Simulation summary

Co2As2O5 (P-1)
functional: r2SCAN+U
remark: the magnetic order is undecided
magnetic moment: 0.33 Bohr magnetons per atom

Co2FeGa (P4/mmm)
functional: DFT (PBEsol)
magnetic moment: 1.22 Bohr magnetons per atom
expt.: Co2FeGa (Fm-3m): saturation moment per atom 1.292 μB

orthorhombic BiNbReO6 (Pna2_1)
functional: HSE06 hybrid DFT
magnetic moment: 0.00 Bohr magnetons per atom

CaLa2NpN4 (Fmm2)
functional: r2SCAN meta-GGA
magnetic moment: 0.38 Bohr magnetons per atom

BaInTeO6 (P312)
functional: r2SCAN meta-GGA
magnetic moment: 0.11 Bohr magnetons per atom

tetragonal BaZnSnBi (I4/mmm)
functional: r2SCAN+rVV10
magnetic moment: 0.00 Bohr magnetons per atom

orthorhombic TlFeO2Br2 (Pmm2)
functional: r2SCAN+U+rVV10
magnetic moment: 0.00 Bohr magnetons per atom

cubic Mn3CdTe4 (P-43m)
functional: r2SCAN meta-GGA
remark: not the ground state
magnetic moment: 1.88 Bohr magnetons per atom

orthorhombic FrMgCoF6 (Imma)
functional: r2SCAN+U
magnetic moment: 0.00 Bohr magnetons per atom

tetragonal Mn4Ru2Al3Ga3 (I4/mmm)
functional: r2SCAN meta-GGA
magnetic moment: 1.06 Bohr magnetons per atom

monoclinic Fe8Ga2Sn (C2/m)
functional: r2SCAN meta-GGA
magnetic moment: 1.89 Bohr magnetons per atom

trigonal FeNiSe (P-3m1)
functional: r2SCAN+rVV10
magnetic moment: 1.17 Bohr magnetons per atom

monoclinic Pb6ZrO8 (P2_1/c)
functional: r2SCAN meta-GGA
magnetic moment: 0.00 Bohr magnetons per atom

monoclinic AgCdGaS3 (Cm)
functional: r2SCAN meta-GGA
magnetic moment: 0.00 Bohr magnetons per atom

triclinic ScC3N5 (P1)
functional: r2SCAN+rVV10
magnetic moment: 0.00 Bohr magnetons per atom

NaMnRhSe3 (Cmcm)
functional: r2SCAN meta-GGA
magnetic moment: 0.00 Bohr magnetons per atom